DFT results

At the PBEsol level, Li$_2$Cd$_2$BrCl$_5$ (space group No. 1) shows a static dielectric constant of 10.7.

At the SevenNet-0 (machine-learned potential) level, Mg2CdZnO4 (space group P-4m2) shows a lowest optical phonon at the zone centre (negative if imaginary) of 79.00 cm⁻¹.

At the r2SCAN + SOC level, HgZnSe2 (space group I-42d) (remark: The undoped crystal's own electrons and holes change the coefficient by 10 μV/K or more up to 10¹⁸ per cm³ at 600 K and up to 10¹⁹ at 900 K, and the second set's often at heavier doping and lower temperature too. Those values, of which some even have their sign reversed, hang on the gap, and on giving electrons and holes the same relaxation time. r2SCAN usually makes a gap too narrow. HSE06 gives these bands a gap of 0.92 eV) shows a undoped Seebeck coefficient (300 K) of -558 μV/K, a undoped Seebeck coefficient (600 K) of -271 μV/K and a undoped Seebeck coefficient (900 K) of -179 μV/K.

According to HSE06, Gd$_2$Sn$_2$O$_7$ (space group No. 227) has a theoretical band gap of 4.53 eV. As measured, Gd2Sn2O7 (Fd-3m) has a band gap of 4.9 eV (experimental value quoted from Pei et al.).

At the r2SCAN+U shifted to the HSE06 gap level, Cs$_3$MnO$_4$ (space group No. 44) shows an onset of direct absorption at 1 per μm of 3.79 eV, a theoretical onset above band gap of 0.02 eV, an onset of direct absorption at 10 per μm of 3.96 eV, a direct absorption at 589 nm of 0.00 per μm and an efficiency of an ideal solar cell 0.5 μm thick by direct absorption of 0.3 %.

According to PET-OMat-S (machine-learned potential), BaAu$_2$Ga$_2$ (space group No. 139) (uniaxial strain ∥ [001]: +2.25%, transverse dimensions constant) (remark: without LO-TO splitting) has a highest zone-center phonon of 143 cm⁻¹.

According to r2SCAN+rVV10, a tetragonal TlInTe$_2$(110)/hexagonal CdS(10-10) stack has a work of separation of 0.311 J/m², a shortest distance across of 2.92 Å and an interface dipole of -0.793 eV.

According to r2SCAN+rVV10, TbTe$_3$ (space group No. 63) has a nearest neighbours (Te–Te) of 3.05 Å and a nearest neighbours (Tb–Te) of 3.19 Å.

At the r²SCAN level, BaAg$_8$Zn$_4$ (space group No. 139) shows a resistivity times mean free path along worst axis of 13.5 ×10⁻¹⁶ Ω m².

At the HSE06 level, Ba3O6RuSc (space group R-3c) shows a theoretical band gap of 1.82 eV.

According to r²SCAN, orthorhombic MnFeP (space group Pnma) has a magnetisation of 1.34 T and a spin polarisation at Fermi level of 15 %.

At the r2SCAN with HSE06 band edges level, Cl on O's site in Ag6SiO4(SeO4) (space group I41/amd) (site 16h at 0 0.06 0.82, in equilibrium with the phases into which the crystal would decompose) (remark: further charges may be stable) shows a formation energy with Fermi level at valence band top (charge +1) of 1.81 eV and a formation energy with Fermi level at valence band top (charge 0) of 2.47 eV.

At the r²SCAN level, Eu5Si3 (space group I4/mcm) shows a shear modulus of 26.7 GPa, a Young's modulus of 65.4 GPa, a Poisson ratio of 0.22, a density of 6.21 g/cm³, a hydrostatic bulk modulus of 38.5 GPa and a universal anisotropy index of 0.44.

According to r²SCAN, BiTiBO5 (space group C2/c) has a quadrupole coupling size (Ti) of 61.0 MHz, a highest NQR line (Ti) of 12.9 MHz, a field gradient Vzz (B) of 0.093 ×10²¹ V/m², a field gradient's asymmetry (B) of 0.65, a quadrupole coupling size (B) of 0.091 MHz and a highest NQR line (B) of 0.049 MHz.

At the r2SCAN+rVV10 with HSE06 band edges level, R-3m RbPrSe2(0001) on Cmcm DyCl3(010) (remark: 4f levels left out) shows a valence offset (film less substrate) of 4.30 eV and a conduction offset (film less substrate) of 2.03 eV.

At the r2SCAN with HSE06 band edges level, a Mg substitutional on In ($\mathrm{Mg_{In}}$) in ScInO$_3$ (space group No. 148) (remark: further charges may be stable) shows a zero phonon line (electron capture at charge 0) of 3.84 eV, a relaxation energy (electron capture at charge 0) of 1.13 eV, a mean phonon energy (electron capture at charge 0) of 53 meV, a lower bound on the Huang Rhys factor (electron capture at charge 0) of 21.5, a classical barrier to nonradiative capture (electron capture at charge 0) of 1.62 eV and an emission peak if radiative (electron capture at charge 0) of 2.71 eV.